Calculated properties

MgHgSi2As4 (I-4) (at 300 K) was studied in r²SCAN, where its lattice thermal conductivity equals 3.6 W m⁻¹ K⁻¹, its kL (no isotope scattering) equals 3.6 W m⁻¹ K⁻¹, its lattice thermal conductivity at a grain size of 100 nm equals 1.9 W m⁻¹ K⁻¹, its phonon thermal diffusivity equals 2.2 mm²/s, its volumetric heat capacity at constant volume equals 1.58 MJ/(m³ K) and its heat-capacity-weighted anharmonic phonon linewidth as a percentage of frequency equals 1.4.
Within r2SCAN+rVV10, MnGaAlSe4 (I-4) (at 300 K) is found to have a lattice thermal conductivity of 6.2 W m⁻¹ K⁻¹, a kL (no isotope scattering) of 6.3 W m⁻¹ K⁻¹, a lattice thermal conductivity at a grain size of 100 nm of 3.3 W m⁻¹ K⁻¹, a phonon thermal diffusivity of 4.0 mm²/s, a volumetric heat capacity at constant volume of 1.55 MJ/(m³ K) and a heat-capacity-weighted anharmonic phonon linewidth as a percentage of frequency of 0.82.
Within r²SCAN, SrCaF4 (R-3m) (at 300 K) is found to have a lattice contribution to the thermal conductivity parallel to a of 5.2 W m⁻¹ K⁻¹, a lattice thermal conductivity along the b axis of 5.2 W m⁻¹ K⁻¹ and a κph ∥ c of 5.1 W m⁻¹ K⁻¹. In experiments on SrCaF4 (alloy, Fm-3m), the thermal conductivity is 3.38 W/(m K) (295 K).
Within r2SCAN+rVV10, Bi2Sn2Te5 (P-3m1) (at 300 K) is found to have a lattice thermal conductivity of 1.1 W m⁻¹ K⁻¹, a kL (no isotope scattering) of 1.1 W m⁻¹ K⁻¹, a lattice thermal conductivity at a grain size of 100 nm of 0.91 W m⁻¹ K⁻¹, a phonon thermal diffusivity of 0.88 mm²/s, a volumetric heat capacity at constant volume of 1.22 MJ/(m³ K) and a heat-capacity-weighted anharmonic phonon linewidth as a percentage of frequency of 3.2.